compound	space group	case	method	volume per atom [Å³/atom]	measured
Hf3Zn	P4/mmm	-	DFT-LDA	18.9	-
Hg$_2$ZnSb$_2$	P3m1, trigonal	+0.5% equibiaxial strain in (0001)	GGA-PBEsol	25.2	-
MgCd3Se3Te	Pmm2	-1% biaxial strain in the (001) plane	PET-OMAD-S (machine-learned potential)	22.9	-
Sc$_6$GaAl	P4/mmm, tetragonal	-	r²SCAN	21.5	-
Cu$_4$OF$_6$	P1, triclinic	-	r²SCAN	11.3	-
C13H14AgF3N2O5S	P-1	-	r2SCAN+rVV10	10.2	-
Nb$_{10}$Ga$_6$N	P$\bar{3}$1m, trigonal	-	r²SCAN	16.0	-
MgO (magnesium oxide)	P6$_3$/m, hexagonal	-	PET-OMAD-S (machine-learned potential)	14.4	MgO (Fm-3m): volume 9.28 Å³/atom (77 K, diffraction)
C4H7I2NS2	Cc	at 10 GPa	rVV10	11.0	C4H7I2NS2 (Cc) at ambient pressure: volume 15.58 Å³/atom (293 K, diffraction)
Ga$_3$AsTe$_2$Se	Cm, monoclinic	-	r2SCAN+rVV10	27.1	-
LuZrNO2	Imma	-	MACE-MPA-0 (machine-learned potential)	13.2	-
HfZrSi$_2$Se$_8$	I$\bar{4}$, tetragonal	-	GGA-PBEsol	21.5	-
LaNi$_2$Si	R$\bar{3}$m, rhombohedral	-	GGA-PBEsol	16.9	volume 17.63 Å³/atom (293 K, diffraction)
Ac$_2$Ir$_5$B$_4$	Fmmm, orthorhombic	-	r²SCAN	15.0	-
Mg$_6$Bi$_2$AsN	Fm$\bar{3}$m, cubic	-	r²SCAN	20.6	-
CsRbTlSb	Imm2, orthorhombic	-	r2SCAN+rVV10	42.0	-
Ba$_3$Sn$_2$	P4$_3$2$_1$2, tetragonal	-	r²SCAN	40.2	-
Tl$_3$V$_2$F$_7$	I4/mmm, tetragonal	-	r2SCAN+U	16.1	-
Rh$_3$PtIn$_4$	I4/mmm, tetragonal	-	r²SCAN	16.8	-
MgGeN$_2$ (magnesium germanium nitride)	R3m, rhombohedral	-	r2SCAN50	11.4	-
MgAg$_2$TiSe$_4$	I$\bar{4}$, tetragonal	-	SevenNet-0+D3(BJ) (machine-learned potential)	25.9	-
SnO$_2$ (tin dioxide)	P6$_3$22, hexagonal	-	r²SCAN	24.3	SnO2 (P42/mnm): volume 11.91 Å³/atom (diffraction)
YAgSn$_2$S$_4$	P2/m, monoclinic	-	TM	22.6	-
Mo$_3$Au$_5$	Cmmm, orthorhombic	at 6 GPa	r²SCAN	16.3	-